Computed values

NaCuC2 (space group P4/mmm); r2SCAN; centroid of the Na-projected phonon DOS: 146 cm^-1; centroid of the Cu-projected phonon DOS: 159 cm^-1; centroid of the C-projected phonon DOS: 647 cm^-1
Zn2MnWN4 (space group No. 121); r²SCAN and HSE06; k²_max (thickness-shear mode): 1.5 %; highest transverse thin-film piezoelectric coefficient e31,f: 0.50 C/m2; maximum harvesting FOM (e31,f)²/(ε_0ε_r): 2.3 GPa
HfTaNb14 (space group No. 65); r2SCAN; ε2 at 0.5 eV excluding the intraband (Drude) term: 105; ε2 at 0.75 eV excluding the intraband (Drude) term: 36; ε2 at 1 eV excluding the intraband (Drude) term: 18; ε2 at 1.25 eV excluding the intraband (Drude) term: 16; ε2 at 1.5 eV excluding the intraband (Drude) term: 15; ε2 at 2 eV excluding the intraband (Drude) term: 14
BiCuP2Se6 (space group No. 148); r²SCAN+rVV10; bulk modulus divided by modulus of rigidity: 1.88; longitudinal elastic wave velocity (vl): 3.02 km/s; shear sound velocity: 1.68 km/s; average sound velocity: 1.88 km/s; Debye characteristic temperature: 190 K; minimum phonon thermal conductivity: 0.41 W/mK
tetragonal ScPO4(110) on top of monoclinic Ga2O3(100); r²SCAN+rVV10; interfacial work of separation: 0.600 J/m2; shortest interatomic distance across the interface: 2.06 Å; interfacial dipole energy: -0.165 eV
C7H12O10PbS (space group P-1); r²SCAN+SOC; spin splitting of the valence band: 0.00 meV; spin-splitting parameter α of the valence band: 0.00 eV Å; spin splitting of the conduction band: 0.00 meV; conduction-band spin-splitting coefficient α: 0.00 eV Å
indium gallium zinc oxide (space group No. 10), complex formed by a substitutional Hf impurity at the In site and a vacant Ga site (Hf_In–Va_Ga), ordered alloy; r2SCAN (remark: Hf_In–v_Ga(+2) can rearrange into a lower defect; the host may rearrange around Hf_In–v_Ga(+2); the host may rearrange around Hf_In–v_Ga(+1); Hf_In–v_Ga can rearrange into a lower defect); (2+/+) charge transition level above the VBM: -0.03 eV
TlBF4 (space group Pnma); r2SCAN; average Tl Bader charge: 0.94 e; average B Bader charge: 2.52 e; average F Bader charge: -0.86 e
niobium(IV) chloride (space group No. 12), temperature: 600 K; r²SCAN+rVV10; frequency at 50% cumulative lattice thermal conductivity for 100 nm grains: 56 cm^-1; frequency at 90% cumulative lattice thermal conductivity for 100 nm grains: 189 cm^-1
Laves phase CsBi2 (space group No. 227); HSE06; Debye characteristic temperature: 116 K [expt.: Debye temperature = 123 K (single crystal, calorimetric, low-temperature specific heat)]
Ba2MoO5 (space group No. 33); r²SCAN shifted to the HSE06 gap; optical absorption edge at 1 μm⁻¹ (direct transitions only): 4.27 eV; theoretical absorption onset relative to the band gap: 0.09 eV; optical absorption edge at 10 μm⁻¹ (direct transitions only): 4.57 eV; direct absorption coefficient at 589 nm: 0.00 per μm; η_max of an ideal 0.5 μm thick solar cell (direct transitions only): 0.0 %
AgAuNiSn (space group P3m1); PBEsol; bulk elastic modulus: 115 GPa
Ag2HgGeS4 (space group No. 7); r2SCAN; k²_max (thickness-shear mode): 6.7 %; highest transverse thin-film piezoelectric coefficient e31,f: 0.61 C/m2; maximum harvesting FOM (e31,f)²/(ε_0ε_r): 3.2 GPa
Mn3Fe (space group P21/m); r2SCAN; enthalpy of formation: 0.1 eV/atom
LuPdGa (210) (space group No. 62); RPBE; H adsorption energy (RPBE): -0.43 eV
La2CuMnSe5 (space group No. 36), neutral vacant Mn site (Va_Mn), under manganese-rich conditions; r2SCAN; E_f (unrelaxed): 3.11 eV; net magnetic moment change Δμ: -6.4 Bohr magnetons
Y3Co6Al2 (space group No. 229); r²SCAN+SOC; mL(Y) with spins along the a direction: -0.005 Bohr magnetons; mL(Co) with spins along the a direction: 0.066 Bohr magnetons
Ga2Se5 (space group C2/m); rev-vdW-DF2; monolayer ionization potential: 5.55 eV; net magnetic moment per unit area of a freestanding monolayer: 0 μB per nm²; theoretical offset of the lowest direct gap above the band gap Eg in a free-standing single layer: 0.14 eV; theoretical Eg(monolayer) − Eg(bulk): 0.45 eV
TaFeRhAl (space group No. 216); r2SCAN; magnetic moment per atom: 0.0 Bohr magnetons per atom
CaMn2Bi2 (space group No. 11), temperature: 300 K; r2SCAN; median mean free path (MFP) of heat-conducting phonons: 17 nm; κ-weighted median phonon speed: 1.6 km/s; median phonon scattering time for heat-carrying modes: 9.6 ps
hexagonal Laves phase HfAl2 (10-10), Hf2Al termination above 2 Al; r2SCAN; outward relaxation of surface Hf atoms relative to the slab center: -0.17 Å; outward relaxation of surface Al atoms relative to the slab center: 0.20 Å
2D heterostructure WSeS/GeSe; HSE06 with r²SCAN's spin-orbit shift; theoretical Eg(GeSe): 1.82 eV; theoretical Eg(WSeS): 1.90 eV
GaAlSb2 (space group No. 160); r²SCAN+SOC (remark: The undoped crystal's own electrons and holes change the coefficient by 10 μV/K or more up to 10¹⁸ per cm³ at 600 K and up to 10¹⁹ at 900 K, and the second set's often at heavier doping and lower temperature too. Those values hang on the gap, and on giving electrons and holes the same relaxation time. r2SCAN usually makes a gap too narrow. HSE06 gives these bands a gap of 0.81 eV); σ/τ at zero doping and T = 300 K: 5.1e-05 ×10¹⁸ per Ω m s; σ/τ at zero doping and T = 600 K: 0.019 ×10¹⁸ per Ω m s; σ/τ at zero doping and T = 900 K: 0.19 ×10¹⁸ per Ω m s
TaNbVMo (space group No. 44); r2SCAN; local magnetic moment on V: 0.55 Bohr magnetons; local magnetic moment on Mo: -0.05 Bohr magnetons
SnSiO4 (space group No. 113); r2SCAN; lowest zone-centre optic mode frequency (negative when imaginary): 160.3 cm^-1
Ac2O(CN2)2 (space group No. 15); r²SCAN shifted to the HSE06 gap; static index of refraction (electronic only): 2.01; electronic contribution to the dielectric constant: 4.05; real refractive index (589 nm): 2.05; static electronic birefringence: 0.311; birefringence at a wavelength of 589 nm: 0.340; Abbe number Vd: 34
AlTaO4 (space group Pbcn), self-trapped hole; r2SCAN; self-trapping energy EST: 0.70 eV; level position above the VBM: 2.06 eV; lattice distortion energy: 1.36 eV; hopping activation energy Ea: 0.21 eV
V3Fe2Al2 (space group No. 166); r2SCAN; average volume per atom: 13 Å³ per atom
YAuSe2 (space group No. 31); r²SCAN+rVV10; energy separation between the two highest valence bands: 0.33 eV
BaSrAl4O8 (space group No. 44), neutral O self-interstitial (O_i), 28-atom supercell, elemental reference states; r2SCAN; ΔEf: 1.3 eV
Hf2WSi2 (space group No. 127); r2SCAN; shear elastic modulus: 126 GPa; Young modulus: 310 GPa
Sn3Bi2 (space group P-3m1); r²SCAN+rVV10; magnetic moment per atom: 0.0 Bohr magnetons per atom